Simulation summary

Within PBE+D3, rock-salt barium sulphide in Fm-3m, #225 is found to have a relative permittivity εr (electronic contribution, averaged over directions) of 4.805, an orientationally averaged refractive index in the long-wavelength limit of 2.192 and a refractive index difference ne − no of 0.000. In the lab, it shows an electronic permittivity of 4.64 (rock-salt) and a refractive index of 2.155 (B1, rock salt, at 589 nm).
Within DFT-PBEsol, orthorhombic YSc2InN4 in Cmmm, #65 (remark: doubtful) is found to have a relative permittivity εr (electronic contribution, averaged over directions) of 10.35 and an orientationally averaged refractive index in the long-wavelength limit of 3.218.
Within DFT-PBEsol, ScTaO4 in Cmmm is found to have a relative permittivity εr (electronic contribution, averaged over directions) of 5.354.
tetragonal hafnium dioxide was studied in DFT-PBEsol, where its relative permittivity εr (electronic contribution, averaged over directions) equals 5.133 and its orientationally averaged refractive index in the long-wavelength limit equals 2.266. Experiment gives HfO2 (phase not stated) an electronic permittivity of 4 (refractive index squared) and a refractive index of 1.95 (infrared).
cubic perovskite strontium titanium oxide (at 10 GPa) was studied in DFT-PBEsol, where its relative permittivity εr (electronic contribution, averaged over directions) equals 6.282, its orientationally averaged refractive index in the long-wavelength limit equals 2.506 and its refractive index difference ne − no equals 0.000. Measurements on SrTiO3 (cubic perovskite, Pm-3m) at ambient pressure find an electronic permittivity of 5.1 (single crystal, ellipsometry). Measurements on SrTiO3 (cubic, Pm-3m) at ambient pressure find a refractive index of 2.409 (at 589 nm, synthetic). Measurements on SrTiO3 (phase not stated) at ambient pressure find a size of the birefringence of 0.001 (single crystal, 99% 18O-substituted, ferroelectric, approximate low-temperature maximum, zero field, rotating analyzer).
Within DFT-PBEsol, cubic rubidium antimonide in Fm-3m, #225 (on the lattice of K3Sb) (remark: doubtful) is found to have a relative permittivity εr (electronic contribution, averaged over directions) of 6.878 and an orientationally averaged refractive index in the long-wavelength limit of 2.623.
rutile titania in P4_2/mnm, #136 was studied in DFT-PBEsol, where its relative permittivity εr (electronic contribution, averaged over directions) equals 7.957 and its orientationally averaged refractive index in the long-wavelength limit equals 2.821. Experiment gives it an electronic permittivity of 7.37 (rutile, weighted mean over directions) and a refractive index of 2.71 (rutile, average).
Within DFT-PBE, Ba3PbSe4 in Pm-3m is found to have a relative permittivity εr (electronic contribution, averaged over directions) of 7.545, an orientationally averaged refractive index in the long-wavelength limit of 2.747 and a refractive index difference ne − no of 0.000.